Calculated properties

Y2Fe3 [Cmce]
functional: r2SCAN meta-GGA
volume per atom: 19.0 Å³ per atom

Pb3Na6P4S16 [#160]
functional: r2SCAN meta-GGA
volume per atom: 23.5 Å³ per atom
measured: volume = 23.25 Å³/atom (293 K, diffraction)